r2SCAN gives ZrCuGeAs in P4/nmm, tetragonal a S_vib(50 K) of 9.6 J/(mol K), a S_vib(100 K) of 40.0 J/(mol K), a S_vib(200 K) of 93.6 J/(mol K), a S_vib(298 K) of 130.4 J/(mol K), a S_vib(600 K) of 198.0 J/(mol K) and a S_vib(1000 K) of 248.4 J/(mol K).
r2SCAN predicts that BaB₅O₇F₃ in Cmc2₁, orthorhombic has a S_vib(50 K) of 24 J/(mol K), a S_vib(100 K) of 69 J/(mol K), a S_vib(200 K) of 154 J/(mol K), a S_vib(298 K) of 230 J/(mol K), a S_vib(600 K) of 422 J/(mol K) and a S_vib(1000 K) of 600 J/(mol K).
r2SCAN gives Gd₂O₃ (gadolinium oxide) in R-3c, rhombohedral a S_vib(50 K) of 10.5 J/(mol K), a S_vib(100 K) of 34.5 J/(mol K), a S_vib(200 K) of 83.0 J/(mol K), a S_vib(298 K) of 121.5 J/(mol K), a S_vib(600 K) of 201.0 J/(mol K) and a S_vib(1000 K) of 263.0 J/(mol K). Measurements on Gd2O3 (Ia-3) find a standard entropy of 150.6 J/(mol K) (298.15 K, low-temperature calorimetry).
r2SCAN predicts that Sr₂NF (strontium nitride fluoride) in R-3m, rhombohedral has a S_vib(50 K) of 10.4 J/(mol K), a S_vib(100 K) of 39.2 J/(mol K), a S_vib(200 K) of 88.8 J/(mol K), a S_vib(298 K) of 123.6 J/(mol K), a S_vib(600 K) of 190.0 J/(mol K) and a S_vib(1000 K) of 240.4 J/(mol K).
r²SCAN+U predicts that Ti3O5 in C2/m has a S_vib(50 K) of 4.0 J/(mol K), a S_vib(100 K) of 21.6 J/(mol K), a S_vib(200 K) of 77.6 J/(mol K), a S_vib(298 K) of 130.4 J/(mol K), a S_vib(600 K) of 249.6 J/(mol K) and a S_vib(1000 K) of 346.4 J/(mol K). In experiments on it, the standard entropy is 129.4 J/(mol K) (298 K).
r2SCAN gives SrGd₂O₄ in Fd-3m, cubic a S_vib(50 K) of 15.4 J/(mol K), a S_vib(100 K) of 49.7 J/(mol K), a S_vib(200 K) of 119.0 J/(mol K), a S_vib(298 K) of 174.3 J/(mol K), a S_vib(600 K) of 286.3 J/(mol K) and a S_vib(1000 K) of 373.1 J/(mol K).
r²SCAN+U gives NbV2O6 in P1 a S_vib(50 K) of 5.4 J/(mol K), a S_vib(100 K) of 27.0 J/(mol K), a S_vib(200 K) of 89.1 J/(mol K), a S_vib(298 K) of 147.6 J/(mol K), a S_vib(600 K) of 279.0 J/(mol K) and a S_vib(1000 K) of 387.0 J/(mol K).
r2SCAN gives chalcopyrite zinc silicon arsenide (ZnSiAs2) a S_vib(50 K) of 11.6 J/(mol K), a S_vib(100 K) of 37.6 J/(mol K), a S_vib(200 K) of 84.0 J/(mol K), a S_vib(298 K) of 117.6 J/(mol K), a S_vib(600 K) of 183.6 J/(mol K) and a S_vib(1000 K) of 233.6 J/(mol K). Experiment gives it a standard entropy of 129 J/(mol K) (298 K, integrated from measured Cp, low-temperature calorimetry).
r2SCAN predicts that LaYO₃ (lanthanum yttrium oxide) in Ibca, orthorhombic has a S_vib(50 K) of 7.5 J/(mol K), a S_vib(100 K) of 29.0 J/(mol K), a S_vib(200 K) of 76.0 J/(mol K), a S_vib(298 K) of 114.5 J/(mol K), a S_vib(600 K) of 194.0 J/(mol K) and a S_vib(1000 K) of 256.0 J/(mol K).
r2SCAN gives Na3AlAs2 in Ibam a S_vib(50 K) of 25.2 J/(mol K), a S_vib(100 K) of 75.6 J/(mol K), a S_vib(200 K) of 156.0 J/(mol K), a S_vib(298 K) of 210.6 J/(mol K), a S_vib(600 K) of 312.0 J/(mol K) and a S_vib(1000 K) of 387.6 J/(mol K).
r2SCAN gives BaPd(PO₄)₂ in R-3, rhombohedral a S_vib(50 K) of 17 J/(mol K), a S_vib(100 K) of 56 J/(mol K), a S_vib(200 K) of 139 J/(mol K), a S_vib(298 K) of 210 J/(mol K), a S_vib(600 K) of 372 J/(mol K) and a S_vib(1000 K) of 512 J/(mol K).
r2SCAN gives Nd₃Si₂S₈I in C2/c, monoclinic a S_vib(50 K) of 53 J/(mol K), a S_vib(100 K) of 150 J/(mol K), a S_vib(200 K) of 309 J/(mol K), a S_vib(298 K) of 427 J/(mol K), a S_vib(600 K) of 654 J/(mol K) and a S_vib(1000 K) of 829 J/(mol K).
r²SCAN+U gives K₃Co₂F₇ in C2, monoclinic a S_vib(50 K) of 28 J/(mol K), a S_vib(100 K) of 106 J/(mol K), a S_vib(200 K) of 247 J/(mol K), a S_vib(298 K) of 349 J/(mol K), a S_vib(600 K) of 547 J/(mol K) and a S_vib(1000 K) of 697 J/(mol K).
r2SCAN predicts that perovskite KMgF3 in Pm-3m has a S_vib(50 K) of 5.5 J/(mol K), a S_vib(100 K) of 29.0 J/(mol K), a S_vib(200 K) of 79.0 J/(mol K), a S_vib(298 K) of 119.0 J/(mol K), a S_vib(600 K) of 199.0 J/(mol K) and a S_vib(1000 K) of 261.0 J/(mol K).
r²SCAN+rVV10 predicts that InAlS3 in Cmc21 has a S_vib(50 K) of 14.5 J/(mol K), a S_vib(100 K) of 43.0 J/(mol K), a S_vib(200 K) of 97.5 J/(mol K), a S_vib(298 K) of 138.5 J/(mol K), a S_vib(600 K) of 219.5 J/(mol K) and a S_vib(1000 K) of 282.0 J/(mol K).
r2SCAN gives MgTiIrAl in F-43m, cubic a S_vib(50 K) of 6.8 J/(mol K), a S_vib(100 K) of 27.2 J/(mol K), a S_vib(200 K) of 70.0 J/(mol K), a S_vib(298 K) of 103.2 J/(mol K), a S_vib(600 K) of 168.4 J/(mol K) and a S_vib(1000 K) of 218.4 J/(mol K).
r²SCAN+U predicts that inverse spinel copper ferrite (CuFe2O4) in Imma, orthorhombic has a S_vib(50 K) of 5.6 J/(mol K), a S_vib(100 K) of 26.6 J/(mol K), a S_vib(200 K) of 81.2 J/(mol K), a S_vib(298 K) of 129.5 J/(mol K), a S_vib(600 K) of 235.9 J/(mol K) and a S_vib(1000 K) of 321.3 J/(mol K). Measurements on CuFe2O4 (phase not stated) find a standard entropy of 141 J/(mol K).
r²SCAN+rVV10 gives Lu₂MnSe₄ spinel a S_vib(50 K) of 39.2 J/(mol K), a S_vib(100 K) of 107.1 J/(mol K), a S_vib(200 K) of 208.6 J/(mol K), a S_vib(298 K) of 273.7 J/(mol K), a S_vib(600 K) of 393.4 J/(mol K) and a S_vib(1000 K) of 482.3 J/(mol K).
r2SCAN gives Ca₃Ir(CN)₃ in P6₃/m, hexagonal a S_vib(50 K) of 22 J/(mol K), a S_vib(100 K) of 69 J/(mol K), a S_vib(200 K) of 155 J/(mol K), a S_vib(298 K) of 223 J/(mol K), a S_vib(600 K) of 365 J/(mol K) and a S_vib(1000 K) of 481 J/(mol K).
r²SCAN+U+rVV10 gives PaTiI6 in P-31m a S_vib(50 K) of 101.6 J/(mol K), a S_vib(100 K) of 202.4 J/(mol K), a S_vib(200 K) of 328.0 J/(mol K), a S_vib(298 K) of 405.6 J/(mol K), a S_vib(600 K) of 543.2 J/(mol K) and a S_vib(1000 K) of 644.8 J/(mol K).
r2SCAN gives InNbO4 in Pnc2 a S_vib(50 K) of 6.0 J/(mol K), a S_vib(100 K) of 25.8 J/(mol K), a S_vib(200 K) of 72.6 J/(mol K), a S_vib(298 K) of 113.4 J/(mol K), a S_vib(600 K) of 202.8 J/(mol K) and a S_vib(1000 K) of 275.4 J/(mol K).
r2SCAN gives K₃Eu(PO₄)₂ in P2₁/m, monoclinic a S_vib(50 K) of 27 J/(mol K), a S_vib(100 K) of 95 J/(mol K), a S_vib(200 K) of 218 J/(mol K), a S_vib(298 K) of 312 J/(mol K), a S_vib(600 K) of 511 J/(mol K) and a S_vib(1000 K) of 678 J/(mol K).
r2SCAN predicts that Pb₂(CO₃)F₂ in Pbcn, orthorhombic has a S_vib(50 K) of 36.8 J/(mol K), a S_vib(100 K) of 92.8 J/(mol K), a S_vib(200 K) of 176.8 J/(mol K), a S_vib(298 K) of 235.2 J/(mol K), a S_vib(600 K) of 352.0 J/(mol K) and a S_vib(1000 K) of 446.4 J/(mol K).
r2SCAN gives CsIn3 in I-4m2 a S_vib(50 K) of 53.2 J/(mol K), a S_vib(100 K) of 106.8 J/(mol K), a S_vib(200 K) of 171.2 J/(mol K), a S_vib(298 K) of 210.0 J/(mol K), a S_vib(600 K) of 279.2 J/(mol K) and a S_vib(1000 K) of 330.0 J/(mol K).